Calculated properties

r2SCAN+rVV10 run on As2 Pb3 Se6 (P-3) finished: volume = 29 Å³ per atom
r2SCAN run on TiCrRhAl (F-43m) finished: volume = 14 Å³ per atom
r2SCAN+D3(BJ)-ATM run on Al1 C2 Mg1 Y6 (P4/mmm), periodic 2/2 multilayer finished: volume = 24 Å³ per atom
EAM (force field) run on Au1 Fe1 Ni2 (R-3m), (0001) plane strained biaxially by +0.75% finished: volume = 13 Å³ per atom
r2SCAN run on Al4 Ca3 Pd4 (Immm) finished: volume = 19 Å³ per atom
r2SCAN run on ordered Sc2ZnIn0.5Ga0.5 (R-3m) finished: volume = 19 Å³ per atom
r2SCAN run on B1 Pd6 Si1 Sr2 (R-3m) finished: volume = 18 Å³ per atom
PBEsol+U run on rhombohedral calcium uranate finished: volume = 13 Å³ per atom
MS-PBEl run on CrCoPd2 (P4/mmm) finished: volume = 14 Å³ per atom
PET-OMAD-S (machine-learned potential) run on Au2 Ge2 La1 Y1 (Imm2) finished: volume = 22 Å³ per atom
r2SCAN run on As1 La1 Rh1 (I4_1md) finished: volume = 22 Å³ per atom [observed: volume = 21.84 Å³/atom (diffraction)]
Stillinger-Weber (force field) run on Cd5 Se2 Te5 Zn2 (R3m), +0.8% uniaxial strain parallel to [0001] finished: volume = 31 Å³ per atom
r2SCAN+rVV10 run on C6H6N4O4 (P-1) finished: volume = 9 Å³ per atom [observed: volume = 9.46 Å³/atom (295 K, diffraction)]
rMS-RPBEl run on Co1 Fe1 Ge2 Sc1 (I-4m2), (001) plane strained biaxially by -1.5% finished: volume = 15 Å³ per atom
r2SCAN run on parkerite-type Rh3Bi2S2 finished: volume = 20 Å³ per atom
r2SCAN run on Na2Dy2B2TeO10 (P21/c) finished: volume = 12 Å³ per atom